With DFT-PBEsol, we obtain for zinc at the gallium position (next to 4 As) in Ga5As4Sb (I-4) (1 in 20) (remark: doubtful) a substitution energy of 0.5 eV.
Calculations on bilayer NaI(H2O)2 with r2SCAN+rVV10 yield a work of separation of 0.349 J/m², a shear stiffness of 16.9 GPa/nm and a gap between the layers' outermost nuclei of 2.008 Å.
Calculations on LaSe2 (P21/c) with HSE06 + spin-orbit coupling yield a undoped Seebeck coefficient (best conducting, 600 K) of 380 μV/K, a undoped Seebeck coefficient (best conducting, 900 K) of 294 μV/K, a undoped Seebeck coefficient (second, 600 K) of 166 μV/K, a undoped Seebeck coefficient (second, 900 K) of 143 μV/K, a undoped Seebeck coefficient (third, 600 K) of -623 μV/K and a undoped Seebeck coefficient (third, 900 K) of -459 μV/K.
With r2SCAN+D3(BJ), we obtain for carbon tetrabromide phase II (remark: without LO-TO splitting) a top optical phonon of 651 cm⁻¹.
In experiments on undoped Ag0.5In0.5ZnS2 (alloy), the optical gap is 1.95 eV (solid solution of ZnS and AgInS2). With DD-r2SCANH, we obtain for antimony at the zinc position in AgZn2InS4 (I-42m) (1 in 10) (remark: doubtful) a calculated widest gap near the Fermi level of 1.288 eV.
Calculations on Sr2Ag3Ga2 (Cmcm) with DFT-r2SCAN yield an absorption of a small sphere in water (400 to 700 nm) of 23 μm²/μm³ and an absorption of a small sphere in water (700 to 1350 nm) of 6.4 μm²/μm³.
As measured, ZnO (P63mc) has a highest zone-centre phonon of 551.7 cm⁻¹ (single crystal, 10 K, inelastic neutron scattering). With DFT-PBEsol, we obtain for zinc-blende ZnO (remark: without LO-TO splitting) a top optical phonon of 385 cm⁻¹.
With r2SCAN with HSE06 band edges, we obtain for Sb on Al's site in α-Al2O3 (R-3c) (remark: further charges may be stable) a unpaired electrons (charge +2) of 0.00, a unpaired electrons (charge 0) of 0.00, a unpaired electrons (charge -1) of 1 and a unpaired electrons (charge -2) of 0.00.
With DFT-r2SCAN, we obtain for CoIr2Al3 (P4/mmm) a nearest neighbours (Co–Al) of 2.48 Å and a nearest neighbours (Ir–Al) of 2.58 Å.
With r2SCAN+rVV10, we obtain for ScInTe2 (R-3m) a bulk modulus of 37 GPa.
With r2SCAN+rVV10, we obtain for La2Ru (C2/m) a field gradient Vzz (Ru) of -9.95 ×10²¹ V/m², a field gradient's asymmetry (Ru) of 0.58, a quadrupole coupling size (Ru) of 111 MHz and a highest NQR line (Ru) of 31.4 MHz.
Calculations on Fr2KInF6 (Fm-3m) with DFT-HSE06 yield a calculated least direct gap of 7.72 eV, a calculated band gap with spin-orbit coupling of 7.25 eV and a calculated least direct gap with spin-orbit coupling of 7.25 eV.
Calculations on Ag2SbTe3 (Immm) with r2SCAN+rVV10 yield a states at Fermi level with spin-orbit coupling of 0.46 per eV per atom.
Calculations on C12H16Cl2CuN4O2 (P-1) with DFT-r2SCAN yield a largest spin moment on one atom of 0.604 μB.
With DFT-r2SCAN, we obtain for ScPdCuSn (F-43m) a colour CIELAB (L*) of 79, a colour CIELAB (a*) of 5, a colour CIELAB (b*) of 18 and a colour CIELAB (C*) of 19.
With DFT-r2SCAN, we obtain for Zr4GeC2 (Cmcm) a nearest neighbours (Zr–C) of 2.29 Å and a nearest neighbours (Zr–Ge) of 2.68 Å.
Calculations on Zr4Pd4In2BiSb (I-4) with DFT-HSE06 yield a volume of 22 Å³ per atom.
Calculations on antisite gallium on the magnesium sublattice in MgGaF5 (C2221) with r2SCAN with HSE06 band edges yield a zero phonon line (hole capture at charge -1) of 6.85 eV, a relaxation energy (hole capture at charge -1) of 1.80 eV, a mean phonon energy (hole capture at charge -1) of 53 meV, a lower bound on the Huang Rhys factor (hole capture at charge -1) of 34.0, a classical barrier to nonradiative capture (hole capture at charge -1) of 3.53 eV and an emission peak if radiative (hole capture at charge -1) of 5.04 eV.
Calculations on CaPtSn (P-62m) with DFT-HSE06 yield a calculated band gap of 0.0 eV.
With DFT-HSE06, we obtain for a random substitutional alloy of Sr(BixSb1−x)2O6 (x = 0.25) (P-31m) a calculated band gap with spin-orbit coupling of 3.68 eV, a calculated least direct gap of 3.87 eV and a calculated gap bowing of 3.43 eV.
With DFT-HSE06, we obtain for Na2FeOsO6 (C2/m) a sizes of the largest moments within atomic spheres (Fe) of 3.98 μB and a sizes of the largest moments within atomic spheres (Os) of 0.41 μB.
Calculations on non-crystalline 82.3SiO2-13.5TiO2-4.2Al2O3 (mol%) with r2SCAN with HSE06's shift (remark: a learned potential made the glass) yield a calculated Tauc gap of 4.694 eV and a refractive index at 633 nm of 1.550.
Calculations on YAu4Bi (P6/mmm) with DFT-r2SCAN yield an interband ε2 (0.5 eV) of 75, an interband ε2 (0.75 eV) of 63, an interband ε2 (1 eV) of 31, an interband ε2 (1.25 eV) of 30, an interband ε2 (1.5 eV) of 28 and an interband ε2 (2 eV) of 17.
With DFT-HSE06, we obtain for Rb2Ga2P2S9 (Pmn21) a calculated band gap of 3.7 eV.